DFT results

baddeleyite-type hafnium oxide, aluminum–zirconium complex (Al_Hf–Zr_Hf) | HSE06 (remark: the host may rearrange around Al_Hf–Zr_Hf(+1); the host may rearrange around Al_Hf(+1)) | pair binding energy for (Al_Hf-Zr_Hf)• from Al_Hf• + Zr_Hf× (positive if bound) 0.02 eV
Sr₇Sn(BO₃)₆ (space group R3̄, No. 148) | r²SCAN | phonon cutoff frequency 1375 1/cm | highest Γ-point LO phonon wavenumber 1375 1/cm | average phonon frequency 466 1/cm | Debye temperature ΘD based on the mean phonon frequency ⟨ω⟩ 893 K | largest gap in the phonon spectrum 216 1/cm | E_ZPE 86.6 meV atom⁻¹
Sr₃Cr₂MoO₉(101̄0) surface (space group P3̄m1, No. 164), terminated by a half layer of O over SrCrO, 2 O and SrMoO, from the bulk band edges | r²SCAN+U | surface electron affinity 4.0 eV
Sr/ZnTe(110) Schottky contact | r²SCAN with HSE06 band edges (remark: this method failed a lab check: a barrier's change between two contacts on one III–V crystal; this method failed a lab check: a barrier's change between two nitrides or other such compounds on Si or Ge) | Schottky barrier height for electrons 0.708 eV | Schottky barrier height for holes 1.25 eV
Ca₂Ni₂O₅ (space group Pbam, No. 55) | PBEsol+DMFT at 600 K, paramagnetic | largest DMFT instantaneous local moment m_inst along the spin quantisation axis 1.39 μ_B | largest long-lived local moment along one axis in paramagnetic DMFT 0.81 μ_B | PM-state E_gap (DMFT) 0.0 eV
Tl3AsPo3 (space group R3m) | r²SCAN+rVV10 | interband ε2 at 3 eV 16 | interband ε2 at 5 eV 8.1
2D heterostructure CaI₂/WTeS | r²SCAN+rVV10 | areal binding energy 11.5 meV/Å^2 | d_interlayer 3.59 Å | interface dipole Δ -0.0886 eV
MgHfPt (space group Pnma, No. 62) | r²SCAN | L* value 70 | CIE a* 5 | CIE b* 0.00 | CIELAB chroma C* 5
ScZn₃AlO₆ (space group R3m, No. 160) | SCAN | CBM effective mass 0.35 m_0
KNaCa₂Br₆ (space group R3, No. 146) | HSE06 | lowest optical-branch frequency at the BZ center (negative for an imaginary mode) 43.73 1/cm
La2YScS6 (space group P21/c), electrons | r²SCAN with spin–orbit coupling | thermopower at 300 K for a doping level of 1e+18 cm⁻³ -556 μV/K | thermopower at 300 K for a doping level of 1e+19 cm⁻³ -360 μV/K | thermopower at 300 K for a doping level of 1e+20 cm⁻³ -190 μV/K | thermopower at 300 K for a doping level of 1e+21 cm⁻³ -99 μV/K
Y₆Cu₅Ag (space group Cmmm, No. 65) | r²SCAN | bulk modulus B 74 GPa
Ag₂InGaTe₄(100) surface (space group I4̄2m, No. 121), thickness t = 6.3 Å | PET-OMat-S (machine-learned potential) | γ_surf 0.3 J m-2
Eu₂Ge₂Se₅ (space group P2₁/c, No. 14) | r²SCAN+rVV10 | cell volume per atom 26 Å³ per atom [lab value: volume = 26.07 Å³/atom (diffraction)]
4H-zinc sulfide, under biaxial strain of -0.5% in the (112̄0) plane | DD-PBE0 | theoretical electronic band gap 3.3 eV [lab value: unstrained ZnS (4H, P63mc): band gap = 3.85 eV]
Ag₂ScCl₇ (space group P4/mmm, No. 123) | r²SCAN+rVV10 | formation energy -1.3 eV/atom